DFT results

[r2SCAN] KCo₂In₉ in P6/mmm: distance to the convex hull = 1 meV per atom, cohesive energy Ec = 2.77 eV per atom, density of states at the Fermi energy = 0.23 per eV per atom, bare Sommerfeld coefficient = 6.5 mJ/(mol K²), mass density = 7.04 g/cm³
[PBEsol+DMFT] YNiAl₂ in P4/mmm: electronic heat capacity coefficient = 8.284 mJ/(mol K²)
[r2SCAN] VNi₆Rh in Amm2: distance to the convex hull = 83 meV per atom, cohesive energy Ec = 4.82 eV per atom, density of states at the Fermi energy = 1.23 per eV per atom, bare Sommerfeld coefficient = 23.28 mJ/(mol K²), mass density = 9.37 g/cm³
[r2SCAN] TiSiC₂ in R3m: frequency of the lowest Γ-point optical mode (negative values denote imaginary frequencies) = 180.4 1/cm, average linear thermal expansion coefficient at room temperature = 2.833 ppm/°C, in-plane (⊥ c) coefficient of linear thermal expansion at room temperature = 3.278 ppm/°C, αc at room temperature = 1.944 ppm/°C, mode-averaged Grüneisen parameter at room temperature = 0.720, molar heat capacity at constant pressure and 300 K = 63.60 J/(mol K)
[r2SCAN] SrZnAl₂ in Cmcm: distance to the convex hull = 63 meV per atom, cohesive energy Ec = 2.87 eV per atom, density of states at the Fermi energy = 0.30 per eV per atom, bare Sommerfeld coefficient = 2.80 mJ/(mol K²), mass density = 3.78 g/cm³
[r2SCAN+rVV10] melt-quenched amorphous 56.1SnO₂·22.3Al₂O₃·21.6Ga₂O₃ (remark: a learned potential made the glass): S_vib(300 K) = 2.09 k_B per atom, zero-point energy = 76.1 meV per atom
[PET-OMAD-S (machine-learned potential)] Te in C2: average linear thermal expansion coefficient at room temperature = 0.790 ppm/°C, mode-averaged Grüneisen parameter at room temperature = 0.059, molar heat capacity at constant pressure and 300 K = 24.51 J/(mol K), entropy at 298.15 K = 47.59 J/(mol K); vs observed: Te (P3121): Grüneisen parameter = 1.28 (298 K); Te (hexagonal (trigonal symmetry), P3121): standard entropy = 11.88 cal/(mol K) (298 K); Te (hexagonal, P3121): linear thermal expansion coefficient = 16.8 10⁻⁶/K (293 K); Te (rhombohedral, P3121): heat capacity = 25.6 J/(mol K) (300 K)
[r2SCAN] Au₂MnSn in P4/mmm: distance to the convex hull = 98 meV per atom, cohesive energy Ec = 3.48 eV per atom, density of states at the Fermi energy = 0.29 per eV per atom, bare Sommerfeld coefficient = 2.76 mJ/(mol K²), mass density = 12.48 g/cm³, formation enthalpy with spin-orbit coupling = -0.147 eV per atom
[r2SCAN] AgAu7Ga2Sb2 in I4/mmm: distance to the convex hull = 68 meV per atom, cohesive energy Ec = 3.18 eV per atom, density of states at the Fermi energy = 0.40 per eV per atom, bare Sommerfeld coefficient = 11.3 mJ/(mol K²), mass density = 12.2 g/cm³, formation enthalpy with spin-orbit coupling = -0.053 eV per atom
[r2SCAN] Ca₅Pd₂Si in I4/mcm: distance to the convex hull = 31 meV per atom, cohesive energy Ec = 3.47 eV per atom, density of states at the Fermi energy = 0.51 per eV per atom, bare Sommerfeld coefficient = 9.52 mJ/(mol K²), mass density = 3.48 g/cm³
[r2SCAN+rVV10] La₁₀Ga₅Br₄ in I4/mcm: distance to the convex hull = 0.0 meV per atom, cohesive energy Ec = 4.44 eV per atom, density of states at the Fermi energy = 0.44 per eV per atom, bare Sommerfeld coefficient = 19.6 mJ/(mol K²), mass density = 6.30 g/cm³
[r2SCAN] Co₂Rh in Cm: distance to the convex hull = 48 meV per atom, cohesive energy Ec = 4.94 eV per atom, density of states at the Fermi energy = 0.78 per eV per atom, bare Sommerfeld coefficient = 5.55 mJ/(mol K²), mass density = 10.19 g/cm³
[PBEsol+DMFT] FeGaAl in Pmmm: electronic heat capacity coefficient = 6.546 mJ/(mol K²)
[r2SCAN] CuZn5 in Pmma: distance to the convex hull = 8 meV per atom, cohesive energy Ec = 1.93 eV per atom, density of states at the Fermi energy = 0.17 per eV per atom, bare Sommerfeld coefficient = 2.40 mJ/(mol K²), mass density = 8.05 g/cm³
[r2SCAN] YSc₂Ni₄Ge₄ in Immm: distance to the convex hull = 2 meV per atom, cohesive energy Ec = 5.00 eV per atom, density of states at the Fermi energy = 0.39 per eV per atom, bare Sommerfeld coefficient = 10.1 mJ/(mol K²), mass density = 6.89 g/cm³
[r2SCAN] MgPd₃Au₁₂ in P4/mmm: distance to the convex hull = 16 meV per atom, cohesive energy Ec = 3.61 eV per atom, density of states at the Fermi energy = 0.32 per eV per atom, bare Sommerfeld coefficient = 11.8 mJ/(mol K²), mass density = 16.59 g/cm³, formation enthalpy with spin-orbit coupling = -0.174 eV per atom
[r2SCAN+U+rVV10] LiMn₅Br₁₂ in C2/m: distance to the convex hull = 16 meV per atom, density of states at the Fermi energy = 0.39 per eV per atom, bare Sommerfeld coefficient = 16.4 mJ/(mol K²), mass density = 4.35 g/cm³
[r2SCAN] Sc₃MgZn in Cmcm: distance to the convex hull = 57 meV per atom, cohesive energy Ec = 3.19 eV per atom, density of states at the Fermi energy = 0.78 per eV per atom, bare Sommerfeld coefficient = 9.20 mJ/(mol K²), mass density = 3.46 g/cm³
[r2SCAN+rVV10] 2H-WS2 in P63/mmc: vib. entropy (50 K) = 4.8 J/(mol K), vib. entropy (100 K) = 16.5 J/(mol K), vib. entropy (200 K) = 44.1 J/(mol K), vib. entropy (298 K) = 67.2 J/(mol K), vib. entropy (600 K) = 114.9 J/(mol K), vib. entropy (1000 K) = 152.1 J/(mol K); vs observed: standard entropy = 67.8 J/(mol K) (298.15 K, evaluated compilation)
[r2SCAN+rVV10] CdZnAsCl in R3m: distance to the convex hull = 85 meV per atom, cohesive energy Ec = 2.41 eV per atom, density of states at the Fermi energy = 0.06 per eV per atom, bare Sommerfeld coefficient = 0.60 mJ/(mol K²), mass density = 4.69 g/cm³
[r2SCAN] Zr₉Mo₄Co in P6₃/mmc: distance to the convex hull = 6 meV per atom, cohesive energy Ec = 5.70 eV per atom, density of states at the Fermi energy = 0.91 per eV per atom, bare Sommerfeld coefficient = 30.0 mJ/(mol K²), mass density = 7.46 g/cm³
[r2SCAN] La7Rh2Te2 in Cm: distance to the convex hull = 53 meV per atom, cohesive energy Ec = 4.86 eV per atom, density of states at the Fermi energy = 0.66 per eV per atom, bare Sommerfeld coefficient = 17.3 mJ/(mol K²), mass density = 6.82 g/cm³, formation enthalpy with spin-orbit coupling = -0.958 eV per atom
[r2SCAN] ZnMnGa4S8 in C2: CV at 50 K = 77 J/(mol K), CV at 100 K = 171 J/(mol K), CV at 200 K = 274 J/(mol K), CV at 298 K = 311 J/(mol K), CV at 600 K = 339 J/(mol K), CV at 1000 K = 346 J/(mol K)
[r2SCAN] L12 Pt₃Cu in Pm3̄m: distance to the convex hull = 0.0 meV per atom, cohesive energy Ec = 5.37 eV per atom, density of states at the Fermi energy = 0.79 per eV per atom, bare Sommerfeld coefficient = 7.48 mJ/(mol K²), mass density = 18.67 g/cm³, formation enthalpy with spin-orbit coupling = -0.120 eV per atom